La<sub>4</sub>P<sub>3</sub>Se (space group Pm-3m)
functional: PET-OMAD-S (machine-learned potential)
bulk modulus B<sub>0</sub>: 64 GPa

Mg2Mn2CrO8 (space group C2/m)
functional: r²SCAN+U
remark: the magnetic order is undecided
highest magnetic moment on any atom: 2.62 μ_B
J<sub>s</sub>: 0.67 T
energy of the lowest non-ferromagnetic order relative to the ferromagnetic state: 1 meV per magnetic atom

LiAlSi (space group F-43m), +1% biaxial strain in the (110) plane
functional: LDA
volume per atom: 17.1 Å³/atom
measured: unstrained LiAlSi (F-43m): volume 17.38 Å³/atom (diffraction)

AlBaGeF (space group P3m1)
functional: HSE
theoretical smallest direct gap: 1.65 eV